First-principles data

La2RhSn4 in Amm2 by r²SCAN → cell volume per atom 27.1 Å³/atom
CsSeO2F in P21/m by r2SCAN+rVV10 → cell volume per atom 21.8 Å³/atom
Ta2AuZn in Cmm2 by r²SCAN → cell volume per atom 16.8 Å³/atom
ordered Zr0.5Ti0.5Au4 in P4/m by EAM (force field) → cell volume per atom 18.1 Å³/atom
Mg6Pd2AlGa in Pmm2, +0.5% uniaxial strain along [010] by HSE12s → cell volume per atom 19.3 Å³/atom
Fe2P-type Pd2Ge by HSE06 → cell volume per atom 14.9 Å³/atom
Li3Mn(PO4)2 in C2/c by r2SCAN+U → cell volume per atom 9.9 Å³/atom
(N3S4)(NO3) in P21/c by r2SCAN+rVV10 → cell volume per atom 15.6 Å³/atom; vs measured: volume = 16.30 Å³/atom (diffraction)
CaTe in P63/mmc by r2SCAN+rVV10 → cell volume per atom 39.3 Å³/atom; vs measured: CaTe (Fm-3m): volume = 31.93 Å³/atom (diffraction)
NiSn2Te2F2 in P-4m2 by r²SCAN → cell volume per atom 21.2 Å³/atom
TbNi4Au in F-43m by r²SCAN → cell volume per atom 13.8 Å³/atom
Pd7SbTe2 in I4/mmm by r²SCAN → cell volume per atom 18.5 Å³/atom
NiHfCl6 in P-31c by r2SCAN+rVV10 → cell volume per atom 23.8 Å³/atom
Cu3GaAl2Se6 in C2 by r²SCAN → cell volume per atom 21.7 Å³/atom
Ca2Ni3Zn in P63/mmc by r²SCAN → cell volume per atom 16.0 Å³/atom
MoPt in Pmma by r2SCAN+D3 → cell volume per atom 14.9 Å³/atom
Zr4CoGa in P4/mcc by PET-OMat-S (machine-learned potential) → cell volume per atom 19.5 Å³/atom
3R-MoTe2 in R3m by LDA → cell volume per atom 24.9 Å³/atom; vs measured: MoTe2 (P63/mmc): volume = 24.96 Å³/atom (diffraction)
C7H9N in Fdd2 by rVV10 → cell volume per atom 8.9 Å³/atom; vs measured: volume = 9.48 Å³/atom (120 K, diffraction)
LiBaSb in P63/mmc by r²SCAN → cell volume per atom 32.1 Å³/atom; vs measured: volume = 31.22 Å³/atom (293 K, diffraction)
HfMn2 in R-3m by r²SCAN → cell volume per atom 15.6 Å³/atom; vs measured: HfMn2 (P63/mmc): volume = 14.79 Å³/atom (diffraction)
MgHg2S3 in Cm, Imm2 configuration by SevenNet-l3i5 (machine-learned potential) → cell volume per atom 25.8 Å³/atom
Co2Sn2Ge in P-4c2 by r²SCAN → cell volume per atom 16.6 Å³/atom
NaBiSn2Br8 in P2/m by r2SCAN+rVV10 → cell volume per atom 33.6 Å³/atom
CaLa3Mg5 in I41/amd by r²SCAN → cell volume per atom 30.8 Å³/atom
LaNi in Cmcm, ε_biax = -2% in the (001) plane by PBEsol → cell volume per atom 21.4 Å³/atom
ordered Hf0.5Zr2.5In in Pbam by r²SCAN → cell volume per atom 22.1 Å³/atom
InMnRh2 in P4/mmm by PET-OMat-S (machine-learned potential) → cell volume per atom 15.5 Å³/atom
TaNi2Te2 in Pnma by r2SCAN+rVV10 → cell volume per atom 19.8 Å³/atom; vs measured: volume = 19.68 Å³/atom (diffraction)
MnAuF3 in P1 by r2SCAN+U → cell volume per atom 13.7 Å³/atom
ordered Sn0.5Ge0.5 in P3m1 by r²SCAN → cell volume per atom 28.8 Å³/atom
Pb4CdTe5 in I4/mmm, ε_biax = +1% in the (001) plane by PBEsol → cell volume per atom 32.8 Å³/atom